Simulation summary

At the r2SCAN+rVV10 level, Ga2ICl7 (C2) shows an average volume per atom of 31 Å³/atom. At the DFT-r2SCAN level, Al (Fm-3m) (+1.5% biaxial strain in the (001) plane) (remark: doubtful: the k-mesh, or the interpolation on it, may be too coarse) shows an average volume per atom of 16 Å³/atom. Experiment gives unstrained Al (Fm-3m) a volume of 16.41 Å³/atom (diffraction). At the DFT-r2SCAN level, ferruccite (sodium tetrafluoroborate) shows an average volume per atom of 12 Å³/atom. As measured, NaBF4 (Cmcm) has a volume of 12.11 Å³/atom (diffraction). At the DFT-PBE level, D022 hafnium trialuminide (I4/mmm, No. 139) shows an average volume per atom of 17 Å³/atom. At the DFT-r2SCAN level, LaBe2B2 (I4/mmm) shows an average volume per atom of 12 Å³/atom. At the DFT-r2SCAN level, Cs3Sn2F7 (Fmm2) shows an average volume per atom of 24 Å³/atom. At the DFT-r2SCAN level, A15 AlMo3 (Pm-3n, No. 223) shows an average volume per atom of 15 Å³/atom. At the DFT-r2SCAN level, Ga7Pd4Y3 (Immm, No. 71) shows an average volume per atom of 18 Å³/atom. At the r2SCAN+rVV10 level, Sn3Sr14As12 (R3, No. 146) shows an average volume per atom of 29 Å³/atom. At the DFT-PBEsol level, PbIrRbH6 (F-43m, No. 216) shows an average volume per atom of 13 Å³/atom. According to DFT-r2SCAN, Ga6InAlSb8 (F-43m, No. 216) (at a pressure of 1 GPa) has an average volume per atom of 29 Å³/atom. According to DFT-r2SCAN, SnRh (P2_1/c, No. 14) has an average volume per atom of 17 Å³/atom. When SnRh (P213) is measured, the volume is 16.92 Å³/atom (diffraction). According to r2SCAN+rVV10, SnCaCs2Po4 (I-42m, No. 121) has an average volume per atom of 43 Å³/atom. According to r2SCAN+rVV10, Ti3Al2K2O10 (C2/m, No. 12) has an average volume per atom of 12 Å³/atom. According to DFT-PBEsol, Mg2CaSb2 (P-3m1, No. 164) (biaxially strained by -0.5% in the (0001) plane) has an average volume per atom of 28 Å³/atom. In experiments on unstrained Mg2CaSb2 (P-3m1), the volume is 28.51 Å³/atom (diffraction). According to PET-OMat-S+D3(BJ) (machine-learned potential), Al2GaP2N (I-4m2, No. 119) has an average volume per atom of 16 Å³/atom. According to r2SCAN+U, CrMnLi2O4 (C2/c, No. 15) has an average volume per atom of 9 Å³/atom. According to DFT-r2SCAN, TaNSe (Pmmn, No. 59) has an average volume per atom of 19 Å³/atom. At the DFT-PBEsol level, Li4Si2PN3 (Amm2, No. 38) shows an average volume per atom of 16 Å³/atom. According to DFT-PBE, Pb4Tl2Co3Ba (Cmcm, No. 63) has an average volume per atom of 25 Å³/atom. At the DFT-r2SCAN level, W3SiP2 (P-62m, No. 189) shows an average volume per atom of 15 Å³/atom. At the DFT-r2SCAN level, Y2C (R-3m) shows an average volume per atom of 23 Å³/atom. In experiments on it, the volume is 22.71 Å³/atom (diffraction). At the r2SCAN+rVV10 level, kaolinite (Al2Si2O9H4) shows an average volume per atom of 10 Å³/atom. In the lab, it shows a volume of 9.67 Å³/atom (2 K, diffraction). According to DFT-r2SCAN, ThPO (P-3m1, No. 164) has an average volume per atom of 21 Å³/atom. According to DFT-r2SCAN, SnRa4Se2 (I4_1/amd, No. 141) has an average volume per atom of 47 Å³/atom. According to PET-OMAD-S (machine-learned potential), rock-salt niobium carbide (uniaxial strain ∥ [110]: +2.4%) has an average volume per atom of 11 Å³/atom. Measurements on unstrained NbC (Fm-3m) find a volume of 11.16 Å³/atom (diffraction). According to DFT-PBE, LuSmO3 (P2_1/m, No. 11) has an average volume per atom of 14 Å³/atom. At the r2SCAN+D3 level, Cu6I5Br (P3m1) shows an average volume per atom of 25 Å³/atom. At the DFT-PBEsol level, NiRuHfSi2 (I-4m2, No. 119) shows an average volume per atom of 14 Å³/atom. At the DFT-PBE level, rock-salt BaSe (Fm-3m) shows an average volume per atom of 38 Å³/atom. Measurements on it find a volume of 35.94 Å³/atom (diffraction). According to DFT (LDA), NiAs-type CuSn (P6_3/mmc, No. 194) has an average volume per atom of 18 Å³/atom. As measured, it has a volume of 19.33 Å³/atom (diffraction). According to DFT-r2SCAN, Cu6HfLu5Si6 (P-31m, No. 162) (NM calculation) has an average volume per atom of 17 Å³/atom.